calcite-type AlBO3; LDA; calculated band gap: 5.8 eV
Ag2 Ca1 O5 Sr2 (Immm); r2SCAN+rVV10; calculated band gap: 0.0 eV
F3 Mn1 O3 W1 (P1); r2SCAN+U; calculated band gap: 1.3 eV
CaHgPdF6 (R-3); r²SCAN; calculated band gap: 1.8 eV
C1 Pt1 Ti2 (P6_3/mmc); r²SCAN; calculated band gap: 0.0 eV
Cu1 O3 Sr2 (Immm); rev-vdW-DF2; calculated band gap: 0.0 eV [expt.: band gap = 1.5 eV (single-chain cuprate)]
Be2 Mg1 N2 (P-3m1), +1% uniaxial deformation along [0001], cell otherwise fixed; PBE0; calculated band gap: 6.0 eV
B3 AgBr; r²SCAN; calculated band gap: 1.5 eV [expt.: AgBr (Fm-3m): band gap = 2.68 eV (4.2 K, analysis of the indirect optical absorption edge)]